DFT results

Within HSEsol, Al2 Ba1 Se4 in I422 is found to have a formation energy of -1.5 eV per atom.
CsZnPS4 in I-4 was studied in PET-OMat-S+D3(BJ) (machine-learned potential), where its formation energy equals -0.7 eV per atom.
Within DFT-PBEsol, Al4 As1 Ga4 P7 in P3m1 is found to have a formation energy of -0.5 eV per atom.
Within DFT-r2SCAN, NaCuMoO4(OH) in Pnma is found to have a formation energy of -1.7 eV per atom.
Within r2SCAN+rVV10, Li₃NbO₄ (trilithium niobate) in Pmn2₁ is found to have a formation energy of -2.6 eV per atom.
Within DFT-PBE, Ga2 O12 Te2 Zn3 in C2 is found to have a formation energy of -1.3 eV per atom.
Cl2 Cs1 Cu2 I1 in Cmcm was studied in r2SCAN+rVV10, where its formation energy equals -1.1 eV per atom.
Ge1 Mo1 in P6̄m2 was studied in DFT-PBEsol, where its formation energy equals -0.1 eV per atom.
Li2GeS3 in Cc was studied in DFT-r2SCAN, where its formation energy equals -1.0 eV per atom.
Ba3 Pb1 Se4 in Pm3̄m was studied in DFT-PBEsol, where its formation energy equals -1.7 eV per atom.
Within r2SCAN+rVV10, BiI3 in C2/m is found to have a formation energy of -0.5 eV per atom. In experiments on BiI3 (R-3), the formation enthalpy is -150 kJ/mol (at 298 K).
PSCl in P21/c was studied in HSE06+D3, where its formation energy equals -0.4 eV per atom.
Within r2SCAN+D4, HgXe3 in P63/mmc is found to have a formation energy of 0.0 eV per atom.
Within DFT-r2SCAN, Be3 Tc1 in P6₃/mmc is found to have a formation energy of -0.2 eV per atom.
Within r2SCAN+rVV10, UB₂O₆ (uranyl metaborate) in Cm is found to have a formation energy of -2.9 eV per atom. When UB2O6 (C2/c) is measured, the formation enthalpy is -2543 kJ/mol (298.15 K, reaction calorimetry).
Ca1 Ge2 Ni2 in I4/mmm was studied in DFT-PBEsol, where its formation energy equals -0.6 eV per atom.
Au2 In1 Pd1 in P3m1 was studied in DFT-r2SCAN, where its formation energy equals -0.1 eV per atom.
Nb1 O10 Ta3 in Pm was studied in MACE-MPA-0 (machine-learned potential), where its formation energy equals -2.9 eV per atom.
Nd4N3S in Pm-3m was studied in r2SCAN+rVV10, where its formation energy equals -1.7 eV per atom.
Within r2SCAN+rVV10, S4 Se2 Zr3 in P3m1 is found to have a formation energy of -1.7 eV per atom.
H4 In1 Rb2 Tl1 in Amm2 was studied in DFT-r2SCAN, where its formation energy equals -0.2 eV per atom.
CuFe3O5F in Pc was studied in DFT-r2SCAN, where its formation energy equals -1.6 eV per atom.
Within r2SCAN+rVV10, Fr2TeI4Br2 in I4/mmm is found to have a formation energy of -1.0 eV per atom.
Within DFT-r2SCAN, Ba1 O4 Pd1 Pt1 in Pnma is found to have a formation energy of -1.4 eV per atom.
Al13 Hf2 Mg2 Sc3 in P4/mmm was studied in DFT-r2SCAN, where its formation energy equals -0.4 eV per atom.
Fe2 Na3 O6 in P1 was studied in DFT-r2SCAN, where its formation energy equals -1.6 eV per atom.
Within RPBE, N3 Sn1 in R3̄m is found to have a formation energy of 1.1 eV per atom.
Rb3P7 in P41 was studied in DFT-HSE06, where its formation energy equals -0.4 eV per atom.
Within DFT-r2SCAN, sulvanite-type copper tantalum selenide is found to have a formation energy of -0.6 eV per atom.
Within r2SCAN+rVV10, PaC (protactinium carbide) in P6₃/mmc is found to have a formation energy of -0.2 eV per atom.
As2 K1 Ni1 V1 in I4̄m2 was studied in DFT-PBE, where its formation energy equals -0.5 eV per atom.
H4 Hf1 Mg1 in R3̄m was studied in DFT-PBEsol, where its formation energy equals -0.4 eV per atom.